[HSEsol+SOC] cubic BaRa₃Te₄ (space group #221): average volume per atom = 45 Å³/atom
[r2SCAN+U] monoclinic Ag₂Ni₄MnFePd₂(PO₄)₆ (space group #5): average volume per atom = 11 Å³/atom
[r²SCAN] hexagonal Ca₂Ag₇In₁₂ (space group #174): average volume per atom = 23 Å³/atom
[r²SCAN] half-Heusler NiZnSb: average volume per atom = 17 Å³/atom
[r2SCAN+rVV10] hexagonal InPbBi (space group #186): average volume per atom = 30 Å³/atom
[r²SCAN] orthorhombic MgTiN₂ (space group #51), no spin: average volume per atom = 11 Å³/atom
[r2SCAN+U] monoclinic Na₂CdUCl₈ (space group #10): average volume per atom = 28 Å³/atom
[LDA] tetragonal HfRu₂Sb₂ (space group #139): average volume per atom = 19 Å³/atom
[SG4] β-PbO₂ (space group #136), +1% biaxial strain in the (110) plane: average volume per atom = 14 Å³/atom [experiment: unstrained PbO2 (P42/mnm): volume = 13.88 Å³/atom (diffraction)]
[r2SCAN+rVV10] SrCaI4 (space group P2/m): average volume per atom = 43 Å³/atom
[r²SCAN] KAlSbH (space group R3m), -2% biaxial strain in the (0001) plane: average volume per atom = 25 Å³/atom
[PBEsol] monoclinic In₅GaP₂Bi₄ (space group #5): average volume per atom = 32 Å³/atom
[r²SCAN] orthorhombic Fe₅Ni₆Cu (space group #65): average volume per atom = 11 Å³/atom
[r2SCAN+U] monoclinic Y₂NiCoO₆ (space group #14): average volume per atom = 11 Å³/atom
[PET-MAD-S 1.6 (machine-learned potential)] cubic ZrV₃Rh₁₂ (space group #229): average volume per atom = 14 Å³/atom
[r²SCAN] orthorhombic LaNbN₂ (space group #62): average volume per atom = 14 Å³/atom
[r²SCAN] orthorhombic KNa₂AuO₂ (space group #58): average volume per atom = 18 Å³/atom [experiment: volume = 18.71 Å³/atom (diffraction)]
[r2SCAN+rVV10] monoclinic Re₂PCl₁₃ (space group #11): average volume per atom = 26 Å³/atom
[mBEEF] cubic MgZn₃Se₄ (space group #215): average volume per atom = 24 Å³/atom
[r²SCAN] orthorhombic K₂TlNpO₅ (space group #71): average volume per atom = 18 Å³/atom
[SG4] SrInN (space group P4/nmm): average volume per atom = 20 Å³/atom
[r²SCAN] orthorhombic V₆Mo₅Pt (space group #71): average volume per atom = 14 Å³/atom
[r2SCAN+rVV10] tetragonal PuIn₂Bi (space group #123): average volume per atom = 26 Å³/atom
[PBEsol] monoclinic Sr₃MoS₆ (space group #14): average volume per atom = 24 Å³/atom